GaRhTa (Pnma, orthorhombic) | DFT (r2SCAN) | atomic volume: 15.4 A^3/atom
Ca2Ru5Ga9 (I4/mmm) | DFT (r2SCAN) | shear modulus: 76.2 GPa | E: 193 GPa | Poisson ratio (ν): 0.26 | crystal density: 7.99 g/cm³ | bulk modulus −V(∂P/∂V): 136 GPa | universal anisotropy index A^U: 0.20
AtCl2Li3 (Imm2, orthorhombic), (001) in-plane biaxial strain of +2.4%, no out-of-plane cell relaxation | HISS | calculated energy gap: 4.53 eV
sodium monosilicide (NaSi) (C2/c, monoclinic) | DFT (r2SCAN) | bulk modulus −V(∂P/∂V): 18.4 GPa [expt.: bulk modulus = 24 GPa (powder, Murnaghan equation of state)]